Calculated properties

Pb at the Bi position (Pb(Bi)) in Bi2MgO4 in C2/m was studied in r2SCAN with HSE06 band edges, where its acceptor level (0/-) above Ev equals 1.09 eV and its acceptor level (0/-) below Ec equals 2.14 eV.

Within r2SCANh, GaSiO3 in I41/a is found to have a calculated smallest valence-to-conduction band separation at the same k-point of 4.37 eV, a calculated band gap with SOC of 4.35 eV, a ρ_calc of 3.08 g cm⁻³ and an energy above the convex hull of competing phases of 134 meV per atom.

Within rVV10, ordered Zr0.5Ti0.5S2 in C2/m is found to have an average volume per atom of 21.4 Å3/atom.

Within r²SCAN, YAg3F6 in R-3c is found to have an energy separation ΔE to the next valence band of 0.00 eV.

Within r²SCAN, BaCuGa in P2_13 is found to have a bare plasma frequency ωpl of 1.72 eV, a Fermi-surface rms average of vF of 3.59 ×10⁵ m/s and a λ × ρ0 of 63.3 ×10⁻¹⁶ Ω m².

RbCaSb in P4/nmm (600 K) was studied in r2SCAN+rVV10, where its median mean free path of heat-carrying phonons equals 6.8 nm, its median phonon group velocity (heat-carrying modes) equals 1.7 km/s and its median lifetime of heat-carrying phonons equals 3.8 ps.

ZrHg3 in Pm-3m was studied in r²SCAN (remark: metallic, and in good metals electrons carry most of the heat), where its electronic thermal conductivity from the Wiedemann–Franz law at room temperature equals 19 W/m-K, its bulk-to-shear modulus ratio equals 4.44, its longitudinal speed of sound equals 3.03 km/s, its transverse wave speed cT equals 1.26 km/s, its average acoustic velocity equals 1.43 km/s, its Debye temperature equals 153 K and its glass limit of κ_lat equals 0.40 W/m-K.

Within r²SCAN, PtSi in I4/mcm is found to have a Si-site Vzz of 2.48 ×10²¹ V/m² and a quadrupole asymmetry parameter for silicon of 0.55.

Within r2SCAN+rVV10, LiBaAs in P-6m2 is found to have an effective mass of electrons of 0.22 mₑ.

YCrS3 in Pnma was studied in r²SCAN, where its net magnetic moment μ equals 0.00 μ_B/atom.

In experiments on CsCdAuS2 (Cmme), a = 6.583, b = 14.055, c = 6.037 Å (diffraction, on the paper's own axes). Within r2SCAN+D3, CsCdAuS2 in Cmme is found to have a lattice constant a of 6.558 angstrom, a lattice parameter b of 13.987 angstrom and a cell length c of 6.060 angstrom.

Within r2SCAN+U, MnSnSiO6 in P312 is found to have a bulk modulus K of 245 GPa.